When Os4EuB4 in P42/nmc is calculated with DFT (PBE), the bulk modulus is 256 GPa.
When Ni3Na2O6 in C2/m (transition: Néel) is calculated with r2SCAN+U fit to orders, Monte Carlo, the Néel temperature by the fit to orders is 14 K.
We ran DFT (r2SCAN) on C15 HfCo2 in Fd-3m and found that its largest atomic moment is 1.34 μB, its magnetisation is 0.58 T, its size of the spin polarisation at Fermi level is 8 % and its lead of parallel spins over the best other order is 70 meV per magnetic atom.
We ran HISS on KHgSbS3 in P21/c and found that its calculated band gap by HISS is 2.47 eV and its calculated excess of the least direct gap over the band gap by HISS is 0.42 eV.
We ran rev-vdW-DF2 on Lu3PbC in Pm-3m and found that its volume is 21.4 Å³/atom.
In the lab, Al4C3 (R-3m) at ambient pressure shows a volume of 11.42 Å³/atom (diffraction). We ran DFT (PBEsol) on rhombohedral aluminum carbide in R-3m (at 10 GPa) and found that its volume is 10.9 Å³/atom.
We ran hybrid DFT (HSE06) on SrGe(AsO4)2 in C2/m and found that its net magnetic moment is 0.00 μB/atom.
We ran DFT (r2SCAN) on TcZrNaH6 in R-3m and found that its density is 4.41 g/cm³, its energy above competing phases is 6 meV/atom and its cohesive energy is 3.42 eV/atom.
We ran PBE+D3(BJ) on a sheet of CdCl2 (two layers, parallel, Cl over Cl) and found that its binding energy of the two layers is 0.121 J/m².
When Al5MoWTi in P4/mmm is calculated with DFT (r2SCAN) (remark: doubtful: it includes the strain energy of another functional's geometry), the formation energy is -0.21 eV/atom.
We ran r2SCANh on wurtz-kesterite SnZnLi2S4 and found that its volume is 21.4 Å³/atom.
We ran DFT (r2SCAN) on Zr4NiS8 in C2/m and found that its calculated least direct gap is 0.37 eV.
In experiments on unstrained Li2S (Fm-3m), the bulk modulus is 52 GPa. When cubic lithium sulfide (+3% shear strain between [110] and [001]) is calculated with DFT (PBEsol), the bulk modulus is 42 GPa.
We ran DFT (r2SCAN) on CoThS3 in Cmcm and found that its net magnetic moment is 0.00 μB/atom.
When ScInN2 in P4/nmm is calculated with hybrid DFT (HSE06), the calculated band gap is 1.55 eV.
When Cs2RbMnCl6 in C2/m is calculated with r2SCAN+rVV10, the volume is 31.2 Å³/atom.
In experiments on Bi4PbTe7 (P-3m1), the density is 7.89 g/cm³ (kochkarite, calculated from X-ray cell). When Bi4PbTe7 in P-3m1 is calculated with rev-vdW-DF2, the density is 7.71 g/cm³ and the energy above competing phases is 3 meV/atom.
When B3 aluminum antimonide (+3% uniaxial strain along [110], other dimensions held) is calculated with SevenNet-0 (machine-learned potential), the energy relative to the unstrained cell is 6.012 meV/atom and the uniaxial stress, positive in tension is 2.086 GPa.
We ran DFT (r2SCAN) on LiSrHg2 in Fm-3m and found that its formation energy is -0.41 eV/atom.
We ran hybrid DFT (HSE06) on CuNa2As in Cmcm and found that its calculated least direct gap is 1.39 eV.
When TaSCl in P31m is calculated with r2SCAN+rVV10, the net magnetic moment is 0.00 μB/atom.
When RuMnAs in P-62m is calculated with DFT (PBE), the density is 8.64 g/cm³, the energy above competing phases is 23 meV/atom, the cohesive energy is 4.72 eV/atom and the states at Fermi level is 0.43 per eV per atom.
When Pd5Th in P6/mmm is calculated with DFT (r2SCAN), the density is 11.67 g/cm³, the energy above competing phases is 81 meV/atom, the cohesive energy is 5.03 eV/atom and the states at Fermi level is 0.58 per eV per atom.
When In3HgBa in I4mm is calculated with DFT (r2SCAN), the volume is 29.5 Å³/atom.
Experiment gives FeTiSi (ordered Fe2P-type superstructure, orthorhombic, Ima2) a density of 5.51 g/cm³ (X-ray density). When FeTiSi in P-62m is calculated with DFT (PBE), the density is 5.56 g/cm³, the cohesive energy is 5.64 eV/atom and the states at Fermi level is 0.69 per eV per atom.
We ran r2SCAN+D4 on nitrogen pentachloride in R3m and found that its calculated least direct gap is 2.40 eV.
When GaBP2 in R3m is calculated with DFT (r2SCAN) (remark: doubtful: it includes the strain energy of another functional's geometry), the formation energy is -0.23 eV/atom.
We ran DFT (r2SCAN) on SnMgP2 in Pna21 and found that its formation energy is -0.41 eV/atom.
When Zn2BaF6 in P63/mcm is calculated with hybrid DFT (HSE06), the calculated least direct gap is 7.24 eV.
When BaCa2Au4Bi in Pmmm is calculated with DFT (r2SCAN), the volume is 26.6 Å³/atom.
We ran DFT (PBE) on a Sb substitutional on Zn in ordered Cd0.5Zn0.5Te in R3m (1 in 7) and found that its lattice constant a is 4.584 Å, its lattice constant c is 22.25 Å, its mean distance from the doped site to its 4 nearest neighbours is 3.041 Å and its change in volume per atom is 3.789 %.
When CuTeSeBr in P21/c is calculated with r2SCAN+rVV10, the formation energy is -0.26 eV/atom.